First-principles data

At the PBE+D3 level, triclinic Cl6 I1 P1 (space group P1) shows a mean atomic volume of 32.6 Å^3/atom.
According to r²SCAN+rVV10, vacancy-ordered double perovskite Rb2SnBr6 (space group Fm-3m) has a mean atomic volume of 33.0 Å^3/atom.
According to r²SCAN, orthorhombic F7 Rb3 Sn2 (space group Fmm2) has a mean atomic volume of 22.5 Å^3/atom.
At the r²SCAN level, monoclinic Hg4 Mg6 P10 Sr5 (space group C2/m) shows a mean atomic volume of 23.5 Å^3/atom.
According to r²SCAN+rVV10, cubic F6 Rb3 Rh1 (space group Fm-3m) has a mean atomic volume of 18.6 Å^3/atom.
According to PET-OMat-S (machine-learned potential), tetragonal Fe1 Mn1 Pt6 (space group P4/mmm) has a mean atomic volume of 15.0 Å^3/atom.
According to r²SCAN, pyrochlore Cd2Os2O7 has a mean atomic volume of 12.0 Å^3/atom.
At the r²SCAN level, hexagonal Ag4 Cd1 Sr1 (space group P-6m2) shows a mean atomic volume of 22.3 Å^3/atom.
At the r²SCAN+rVV10 level, Cs4HfSiP4 (space group C2) shows a mean atomic volume of 33.8 Å^3/atom.
According to r²SCAN, orthorhombic Ca1 Mg1 Sn1 (space group Pnma) has a mean atomic volume of 26.9 Å^3/atom. As measured, it has a volume of 26.68 Å³/atom (diffraction).
At the r²SCAN level, rhombohedral Ba2 O6 Te1 Zn1 (space group R-3m) shows a mean atomic volume of 14.1 Å^3/atom.
At the r²SCAN+rVV10 level, triclinic H5 Na1 O6 Te1 (space group P1) shows a mean atomic volume of 8.8 Å^3/atom.
At the r²SCAN level, nickeline (NiAs) (under biaxial strain of +2% in the (0001) plane) shows a mean atomic volume of 14.4 Å^3/atom. As measured, unstrained NiAs (P63/mmc) has a volume of 14.07 Å³/atom (diffraction).
At the r²SCAN level, RuZn3 (space group P63/mmc) shows a mean atomic volume of 13.4 Å^3/atom. In the lab, RuZn3 (I4/mmm) shows a volume of 13.80 Å³/atom (293 K, diffraction).
According to r²SCAN, KBiF6 (space group R-3) has a mean atomic volume of 19.1 Å^3/atom. When KBiF6 (P-4c2) is measured, the volume is 17.33 Å³/atom (diffraction).
At the PET-OMat-S (machine-learned potential) level, CdZn2S2Se (space group I-4m2) shows a mean atomic volume of 23.2 Å^3/atom.
At the GGA-PBE level, Pt2GaAl2 (space group P-3m1) shows a mean atomic volume of 16.5 Å^3/atom.
According to SevenNet-l3i5 (machine-learned potential), orthorhombic Mo1 N2 W1 (space group Pmc21) has a mean atomic volume of 10.4 Å^3/atom.
At the r²SCAN level, hexagonal Mn3 Si1 U2 (space group P63/mmc) (spin-restricted) shows a mean atomic volume of 14.3 Å^3/atom.
According to r²SCANh, rhombohedral F3 Ge2 Li7 O6 (space group R-3) has a mean atomic volume of 8.2 Å^3/atom.
At the r²SCAN level, tetragonal C2 Co1 Hf1 (space group P4/nmm) shows a mean atomic volume of 9.9 Å^3/atom.
According to GGA-PBE, L11 AgSbTe2 has a mean atomic volume of 28.7 Å^3/atom. Measurements on AgSbTe2 (P4/mmm) find a volume of 27.91 Å³/atom (293 K, diffraction).
According to r²SCAN, tetragonal Bi2 F4 Ni1 O2 (space group I4/mmm) has a mean atomic volume of 12.9 Å^3/atom.
According to r²SCAN+rVV10, orthorhombic Ag2 Hg1 I2 S1 (space group Cmc21) has a mean atomic volume of 30.6 Å^3/atom. As measured, it has a volume of 30.60 Å³/atom (diffraction).